Computed values

Q: What does vdW-DF-cx give for CsLiPtSe3 [C2/m]?
A: The volume per atom is 26.6 Å^3/atom.

Q: What does DFT-PBEsol give for ordered KI0.25Br0.75 [Pm-3m]?
A: The volume per atom is 37.5 Å^3/atom.

Task: estimate the DFT-PBEsol result for perovskite potassium zinc trifluoride [Pm-3m].
Answer: volume per atom 13.4 Å^3/atom
When it is measured, the volume is 13.29 Å³/atom (diffraction).

Q: What does r2SCAN+rVV10 give for diholmium trisulfide [R-3]?
A: The volume per atom is 25.6 Å^3/atom.

Q: What does SevenNet-0 (machine-learned potential) give for K4AgAuBi2 [C2/m]?
A: The volume per atom is 36.0 Å^3/atom.

Q: What does DFT (r2SCAN) give for CaIn6Ge2 [P4/mmm] (spin polarisation off)?
A: The volume per atom is 25.5 Å^3/atom.

Task: estimate the hybrid DFT (HSE06) result for GaAlN2 [Pmn21].
Answer: volume per atom 10.9 Å^3/atom

Q: What does DFT-PBE give for YCu3BeS4 [Pc]?
A: The volume per atom is 17.6 Å^3/atom.